Measured properties

[experimental] YNiBN (tetragonal, P4/nmm, 8 atoms per cell, powder): cell volume = 91.61 Å³, or 11.45 Å³ per atom
[experimental] RuSe2 (pyrite, Pa-3, 12 atoms per cell): cell volume = 208.8 Å³, or 17.40 Å³ per atom
[experimental] LaCo2P2 (tetragonal layered ThCr2Si2-type, I4/mmm, Z = 2, powder, diffraction): cell volume = 160.7 Å³, or 16.07 Å³ per atom
[experimental] FeH12C4NCl4 (Pbcm, Z = 4, 220 K, diffraction): cell volume = 1182 Å³, or 13.43 Å³ per atom
[experimental] Cu2MnIn (L2_1 Heusler, Fm-3m, 16 atoms per cell): cell volume = 239.5 Å³, or 14.97 Å³ per atom
[experimental] C14H20Cl4N2O4U (P-1, Z = 1, 100 K, diffraction): cell volume = 510.4 Å³, or 11.34 Å³ per atom
[experimental] CuH12C4N2O4 (P21/c, 46 atoms per cell, 295 K, diffraction): cell volume = 400.5 Å³, or 8.71 Å³ per atom
[experimental] CoSb2O6 (trirutile, P42/mnm, 18 atoms per cell): cell volume = 200.5 Å³, or 11.14 Å³ per atom
[experimental] CdCr2S4 (spinel, Fd-3m, Z = 8): cell volume = 1058 Å³, or 18.89 Å³ per atom
[experimental] Ce2CN3Cl (Cmmm, Z = 4, 293 K, diffraction): cell volume = 500.7 Å³, or 17.88 Å³ per atom
[experimental] In2O3 (cubic, Ia-3, Z = 16): cell volume = 1043 Å³, or 13.03 Å³ per atom
[experimental] GeTe (NaCl type, Fm-3m, Z = 4): cell volume = 214.5 Å³, or 26.81 Å³ per atom